First-principles data

As measured, ThS2 (Pnma) has a volume of 22.29 Å³/atom (diffraction). At the r²SCAN+D4 level, ThS2 in P-3m1 shows a volume per atom of 30 Å^3/atom.
According to r²SCAN, LuCu2O4 in C2/c has a volume per atom of 11 Å^3/atom.
At the r²SCAN+rVV10 level, NaCaSb in P-62m shows a volume per atom of 29 Å^3/atom.
Experimentally, NbI5 (P-1) at ambient pressure has a volume of 37.95 Å³/atom (diffraction). At the rev-vdW-DF2 level, NbI5 in P-1 (P = 2 GPa) shows a volume per atom of 34 Å^3/atom.
At the HSE06 level, CaLa2ZrO6 in R3 shows a volume per atom of 15 Å^3/atom.
At the SCAN level, CoBiO3 in Pm-3m shows a volume per atom of 11 Å^3/atom.
At the HSE06 level, Ta3Nb3Mo2WMn3 in Imm2 shows a volume per atom of 15 Å^3/atom.
When unstrained C8H20Cu2I2N4S4 (P-1) is measured, the volume is 12.75 Å³/atom (296 K, diffraction). According to r²SCAN+D3(BJ), C8H20Cu2I2N4S4 in P-1 ((010) in-plane biaxial strain of -0.75%) has a volume per atom of 12 Å^3/atom.
In the lab, VIr3 (Pm-3m) shows a volume of 13.85 Å³/atom (diffraction). According to r²SCAN, VIr3 in Pmmn has a volume per atom of 14 Å^3/atom.
At the r²SCAN+U level, TlV2WO8 in C2/m shows a volume per atom of 17 Å^3/atom.
At the rigid-ion Morse (force field) level, BaFe2SnO6 in P4/mmm shows a volume per atom of 12 Å^3/atom.
At the PBEsol level, Cr4Cu2CN in Pmm2 (under uniaxial strain of -1.5% in the [001] direction) shows a volume per atom of 10 Å^3/atom.